| Formula | Space group | System | Method | Volume per atom [A^3/atom] | lab value |
|---|---|---|---|---|---|
| B2 PdCu | Pm3̄m | - | MACE-MPA-0 (machine-learned potential) | 14 | volume = 13.34 Å³/atom (diffraction) |
| rhombohedral Th₂S | R3̄m | - | r2SCAN | 28 | - |
| monoclinic Lu(OH)Cl₂ | P2₁/m | - | r2SCAN+D4 | 17 | - |
| tetragonal SrMg₂Ir₂ | I4/mmm | - | r2SCAN | 21 | - |
| TaTi2B6 | R-3m | - | PET-OMAD-S (machine-learned potential) | 9 | - |
| Na3Mg(CO3)2Cl | Fd-3 | - | r2SCAN | 13 | volume = 13.39 Å³/atom (diffraction) |
| hexagonal Os | P6₃/mmc | - | r2SCAN | 14 | volume = 13.99 Å³/atom (diffraction) |
| rhombohedral Na₄BaBi₂ | R3̄m | - | r2SCAN+rVV10 | 33 | - |
| orthorhombic LiC | Immm | - | PET-OMat-S+D3(BJ) (machine-learned potential) | 11 | volume = 11.99 Å³/atom (diffraction) |
| monoclinic LuAgCu₄S₄ | P2/c | - | HSE06 | 17 | - |
| orthorhombic Ca₂ZrO₄ | Pbam | - | r2SCAN | 13 | - |
| MnRhGe | Pnma | - | r2SCAN+rVV10 | 15 | MnRhGe (Ima2): volume = 14.71 Å³/atom (diffraction) |
| rock salt ScSb | - | at 4.5 GPa | PET-OMAD-S (machine-learned potential) | 23 | ScSb (Fm-3m) at ambient pressure: volume = 25.14 Å³/atom (diffraction) |
| orthorhombic Cu₂CdHfTe₄ | Pma2 | - | HSEsol | 29 | - |
| hexagonal Ca₂Ge | P6₃/mmc | - | r2SCAN+rVV10 | 26 | Ca2Ge (P63mc): volume = 31.39 Å³/atom (diffraction) |
| orthorhombic CrS₂ | Pnnm | - | PBE | 16 | - |